Calculations on zinc-blende BP in F-43m (-4.5% biaxial strain in the (111) plane) with PBE0 yield a calculated band gap of 2.27 eV. Experiment gives unstrained BP (F-43m) a band gap of 2.1 eV (indirect).
With DFT (PBEsol), we obtain for hexagonal Al1 Ru1 in P6₃/mmc a calculated band gap of 0.00 eV. Experiment gives Al1 Ru1 (Pm-3m) a band gap of 0 eV (metallic, no gap).